Computed values

FeAl2O4 (I41/amd)
functional: r2SCAN+U
rigidity modulus: 86.1 GPa
modulus of elasticity: 227 GPa
Poisson's ratio ν: 0.32
ρ_calc: 4.26 g/cm³
modulus of hydrostatic compression: 206 GPa
A^U: 1.1
experiment: FeAl2O4 (Fd-3m): shear modulus 84.5 GPa (single crystal, MHz ultrasonics), bulk modulus 210.3 GPa (single crystal, MHz ultrasonics); FeAl2O4 (hercynite, spinel, Fd-3m): density 4.265 g/cm³ (298 K, X-ray diffraction); FeAl2O4 (spinel, Fd-3m): Poisson's ratio 0.324 (298 K, Hill average from single-crystal constants, ultrasonic pulse)

HfTi2Pd4As4 (Pm)
functional: r2SCAN
rigidity modulus: 54.4 GPa
modulus of elasticity: 144 GPa
Poisson's ratio ν: 0.33
ρ_calc: 8.84 g/cm³
modulus of hydrostatic compression: 136 GPa
A^U: 0.23

KCu(CO3)F (Pmc21)
functional: r2SCAN
rigidity modulus: 23.7 GPa
modulus of elasticity: 62.8 GPa
Poisson's ratio ν: 0.32
ρ_calc: 3.35 g/cm³
modulus of hydrostatic compression: 58.2 GPa
A^U: 0.71

Y6AuSe2S3 (C2/m)
functional: r2SCAN
rigidity modulus: 47.1 GPa
modulus of elasticity: 118 GPa
Poisson's ratio ν: 0.26
ρ_calc: 5.95 g/cm³
modulus of hydrostatic compression: 81.3 GPa
A^U: 1.1

intermetallic HfNiGa (P-62m)
functional: r2SCAN
rigidity modulus: 92 GPa
modulus of elasticity: 233 GPa

Ru6Cu3Sb8 (ruthenium copper antimonide) (P-3m1)
functional: r2SCAN
rigidity modulus: 78.1 GPa
modulus of elasticity: 198 GPa
Poisson's ratio ν: 0.27
ρ_calc: 9.26 g/cm³
modulus of hydrostatic compression: 141 GPa
A^U: 0.03

intermetallic Pt2InSn (P-6m2)
functional: r2SCAN
rigidity modulus: 41.2 GPa
modulus of elasticity: 113 GPa
Poisson's ratio ν: 0.37
ρ_calc: 12.8 g/cm³
modulus of hydrostatic compression: 138 GPa
A^U: 2.9

Mg6Ga5N (R-3c)
functional: r2SCAN
rigidity modulus: 22.7 GPa
modulus of elasticity: 60.5 GPa
Poisson's ratio ν: 0.33
ρ_calc: 3.93 g/cm³
modulus of hydrostatic compression: 60.4 GPa
A^U: 1.6

MoRuSi (molybdenum ruthenium silicide) (Pnma)
functional: r2SCAN
rigidity modulus: 84.7 GPa
modulus of elasticity: 230 GPa
Poisson's ratio ν: 0.36
ρ_calc: 8.94 g/cm³
modulus of hydrostatic compression: 267 GPa
A^U: 2.3

GaP3O9 (P21/c)
functional: r2SCAN
rigidity modulus: 40.5 GPa
modulus of elasticity: 98.3 GPa
Poisson's ratio ν: 0.21
ρ_calc: 2.70 g/cm³
modulus of hydrostatic compression: 56.0 GPa
A^U: 0.28

CaFeRuB2 (I-4m2)
functional: r2SCAN
rigidity modulus: 59.3 GPa
modulus of elasticity: 145 GPa
Poisson's ratio ν: 0.23
ρ_calc: 5.05 g/cm³
modulus of hydrostatic compression: 84.3 GPa
A^U: 1.9

NiPtTaO6 (nickel platinum tantalum oxide) (P42nm)
functional: r2SCAN+U
rigidity modulus: 79.0 GPa
modulus of elasticity: 210 GPa
Poisson's ratio ν: 0.33
ρ_calc: 8.89 g/cm³
modulus of hydrostatic compression: 203 GPa
A^U: 2.0

Ba2TaO5 (Pnma)
functional: r2SCAN
rigidity modulus: 42.1 GPa
modulus of elasticity: 108 GPa
Poisson's ratio ν: 0.28
ρ_calc: 6.94 g/cm³
modulus of hydrostatic compression: 82.6 GPa
A^U: 0.09

YIr3B2 (yttrium iridium boride) (P6/mmm)
functional: r2SCAN
rigidity modulus: 134 GPa
modulus of elasticity: 344 GPa

intermetallic Sc2MgNi (P4/mmm)
functional: r2SCAN
rigidity modulus: 32.2 GPa
modulus of elasticity: 83.0 GPa
Poisson's ratio ν: 0.29
ρ_calc: 3.65 g/cm³
modulus of hydrostatic compression: 62.9 GPa
A^U: 1.8

TmS (Fm-3m)
functional: r2SCAN
rigidity modulus: 52 GPa
modulus of elasticity: 135 GPa

Ti6ON2 (P-31m)
functional: r2SCAN
rigidity modulus: 113 GPa
modulus of elasticity: 285 GPa

Cr2C (P-31m)
functional: PBEsol
rigidity modulus: 158 GPa
modulus of elasticity: 404 GPa

KHf3N4 (potassium hafnium nitride) (P63mc), NSP calculation
functional: r2SCAN
rigidity modulus: 84.3 GPa
modulus of elasticity: 215 GPa

Na2Si2O5 (Pbcm)
functional: r2SCAN
rigidity modulus: 28 GPa
modulus of elasticity: 72 GPa
experiment: Na2Si2O5 (amorphous): shear modulus 22.9 GPa, Young's modulus 60.3 GPa

K2PbIn2O6 (Cmcm)
functional: r2SCAN
rigidity modulus: 37 GPa
modulus of elasticity: 96 GPa

ZrMnGe (Pnma)
functional: r2SCAN
rigidity modulus: 86 GPa
modulus of elasticity: 208 GPa

MgGaF6 (magnesium gallium fluoride) (Fm-3m)
functional: r2SCAN
rigidity modulus: 28.7 GPa
modulus of elasticity: 77.0 GPa
Poisson's ratio ν: 0.34
ρ_calc: 3.05 g/cm³
modulus of hydrostatic compression: 81.0 GPa
A^U: 4.9

Bi3ZrNbO9 (bismuth zirconium niobium oxide) (P21)
functional: r2SCAN
rigidity modulus: 52.5 GPa
modulus of elasticity: 126 GPa
Poisson's ratio ν: 0.19
ρ_calc: 7.95 g/cm³
modulus of hydrostatic compression: 67.9 GPa
A^U: 0.24